At the PET-MAD-S 1.6 (machine-learned potential) level, stishovite (SiO2) (uniaxial strain ε = +2% along [110]) shows a mean κ_lat (T = 300 K) of 58.91 W/(m·K), a κ_lat ⊥ c at 300 K of 44.69 W/(m·K), a lattice thermal conductivity in the c direction at 300 K of 87.36 W/(m·K) and a directionally averaged lattice thermal conductivity at 300 K without isotope scattering of 59.82 W/(m·K). As measured, unstrained SiO2 (P42/mnm) has a thermal conductivity of 80 W/(m K) (single crystal, 295 K, time-domain thermoreflectance). According to r2SCAN+U fit to orders, mean field, Cr1 F4 Sr1 (P4/mmm, #123) (transition: Néel) has a mean-field Néel temperature T_N from energy mapping of 109 K. At the r2SCAN level, the (11-20) surface of WMo2CrN4 (P-3m1) (4.2 Å film) (remark: doubtful) shows a D(E) averaged from about 0.2 eV below to about 0.2 eV above E_F of 0.636 states/eV per atom. According to r2SCAN, Cs1 Nb2 Nd1 O7 (P4/mmm, #123) has a crystallographic density D_x of 5.58 g/cm3 and an energy above the convex hull of competing phases of 41 meV per atom. According to r2SCAN, 400 °C-annealed ZnTe with a CdTe content of 10% and phosphorus doping of 10^17.05 cm⁻³ (growth conditions: 750 °C, anion share 0, 10^0 bar hydrogen) has a decimal logarithm of the hole number density per cubic centimetre of 17.13, an acceptor depth of 0.0452 eV and a supersaturation (μ − μ_sat) of -1.18 eV. At the r2SCAN, of the electrons alone, at long wavelengths level, Ba2 Hf1 O7 W1 (Ama2, #40) shows a birefringence Δn of 0.077 and a refr. index of 2.081. According to r2SCAN+rVV10, F1 N1 Ti1 (Pbcm, #57) has a crystallographic density D_x of 4.35 g/cm3, an energy above the convex hull of competing phases of 16 meV per atom and an E_coh per atom of 6.09 eV/atom. At the PBEsol+DMFT at 600 K, paramagnetic level, Ruddlesden-Popper Sr3Mo2O7 (I4/mmm, #139) (double counting: following, kelvin: 600) shows a PM-state E_gap (DMFT) of 0.0 eV, a DMFT mass enhancement of 1.8, a DMFT electronic specific heat coefficient per formula unit of 36.1 mJ/(mol K²), a maximum persistent local magnetic moment along one axis in the paramagnetic state (DMFT) of 0.8 μ_B and a maximum instantaneous local moment along a single axis (DMFT) of 1.83 μ_B. According to r2SCAN+rVV10, a neutral H interstitial in MgZnO2 (P-4m2) (32-atom cell) has a calculated largest eigenvalue gap in the neighborhood of the Fermi level of 2.418 eV and a calculated energy separation between the highest filled and lowest empty states of 0.000 eV. Experiment gives Mg0.5Zn0.5O (alloy) a band gap of 4.5 eV (film, metastable solid solution). At the r2SCAN level, Au2 Cs1 K1 S4 (P4/mbm, #127) shows a magnetic moment of 0.00 Bohr magnetons per atom. According to PET-OMAD-S (machine-learned potential), Cu2 In1 Sc1 (Fm-3m, #225) (in the unit cell of TiCu2In) has an incompressibility of 143 GPa. According to PBEsol+D3(BJ), Cl4 I2 Li3 Na3 (P2/m, #10) (+3% biaxial (100) strain at constant perpendicular cell length) has a calculated direct band gap of 2.821 eV. According to scattering in proportion to the density of states in r2SCAN, CaCl2-type PtO2 (temperature: 600) has a thermoelectric power of the undoped compound at 600 K, with relaxation time inversely proportional to the density of states of 45 uV/K. According to r2SCAN, Pb5 Sc6 (Ibam, #72) has a crystallographic density D_x of 8.03 g/cm3, an energy above the convex hull of competing phases of -4 meV per atom, an E_coh per atom of 4.04 eV/atom and a density of states at the Fermi level of 0.62 per eV per atom. According to PBE, Ti (P6/mmm, #191) has a D(E) averaged from about 0.2 eV below to about 0.2 eV above E_F of 0.927 states/eV per atom and an avg. Fermi velocity v_F of 2.328 10⁵ m/s. At the PBEsol level, a (11-20)-oriented surface of ordered Cd0.5Zn0.5Te (P3m1, #156) (slab thickness = 4.4 Å) shows a calculated band gap of 2.46 eV. At the r2SCAN+rVV10 level, ArThSn2O4 (P4/mmm) shows a shear modulus G of 19.4 GPa and a modulus of elasticity in tension of 47.4 GPa. According to PBE, Cs1 Cu1 S2 (Cmcm, #63) has a crystallographic density D_x of 3.08 g/cm3, an energy above the convex hull of competing phases of 48 meV per atom and an E_coh per atom of 3.18 eV/atom. At the r2SCAN level, AlB2-type ZrB2 (P6/mmm, #191) ((11-20) plane strained biaxially by -0.8%) shows a lowest zone-center optical phonon frequency (negative if imaginary) of 459.8 cm⁻¹, an EPC constant λ of 0.125 and a mean free path of electrons at 300 K of 49.43 nm. At the r2SCAN+rVV10 level, Ac1 Au1 Sb2 (P4/nmm, #129) shows a cell volume per atom of 28.0 Å^3/atom. At the PBEsol+DMFT at 600 K, paramagnetic level, cubic spinel LiRh2O4 (double counting: following, kelvin: 600) shows a PM-state E_gap (DMFT) of 0.0 eV, a DMFT mass enhancement of 1.4, a DMFT electronic specific heat coefficient per formula unit of 29.4 mJ/(mol K²), a maximum persistent local magnetic moment along one axis in the paramagnetic state (DMFT) of 0.3 μ_B and a maximum instantaneous local moment along a single axis (DMFT) of 1.22 μ_B. At the r2SCAN level, Ni6 Sc2 Y11 (Cm, #8) shows a calculated band gap of 0.00 eV. At the MACE-MPA-0+D3(BJ) (machine-learned potential) level, a sheet of BiSbSeTe2 (C2/m) (3 layers) shows a cleavage energy E_cl of 0.43 J/m². At the r2SCAN level, Ir1 Sc1 Si1 (P-62m, #189) shows a crystallographic density D_x of 9.39 g/cm3, an energy above the convex hull of competing phases of 50 meV per atom, an E_coh per atom of 6.46 eV/atom and a density of states at the Fermi level of 0.26 per eV per atom. At the PBEsol level, γ-LiBO2 ((001) plane strained biaxially by +0.75%) shows a VRH shear modulus G of 113.0 GPa, a VRH-averaged elastic modulus E of 274.2 GPa, a C11 of 324.8 GPa, a C12 of 34.24 GPa and a C13 of 124.1 GPa. According to r2SCAN, Mg4Cd2In2Te (I4/mmm) has a crystallographic density D_x of 5.41 g/cm3, an energy above the convex hull of competing phases of 183 meV per atom, an E_coh per atom of 1.92 eV/atom and a density of states at the Fermi level of 0.28 per eV per atom. At the PW91 level, V3W (Fm-3m) shows a cell volume per atom of 14.2 Å^3/atom. At the PBE level, Cs1 F5 Pb1 Sn1 (Fmmm, #69) shows a calculated band gap of 3.32 eV. According to LDA, a 2D sheet of Bi2 Ge1 Te4 (R3m, #160) (1 layer thick) (remark: doubtful) has a surface ionization energy of 5.46 eV. According to r2SCAN, Lu2 Mn1 O6 Zn1 (P21/c, #14) has a largest site-resolved magnetic moment of 2.50 μ_B, a saturation magnetisation μ_0M_s of 0.33 T and a lowest energy among non-FM spin configurations, referenced to FM of 1 meV per magnetic atom. According to r2SCAN+rVV10, Cl4 O4 Ta1 Tc1 (Cmm2, #35) has a crystallographic density D_x of 3.91 g/cm3, an energy above the convex hull of competing phases of 79 meV per atom and an E_coh per atom of 4.77 eV/atom. According to rev-vdW-DF2, Se1 Ta2 (P4/nmm, #129) has a crystallographic density D_x of 12.90 g/cm3 and a density of states at the Fermi level of 0.685 per eV per atom.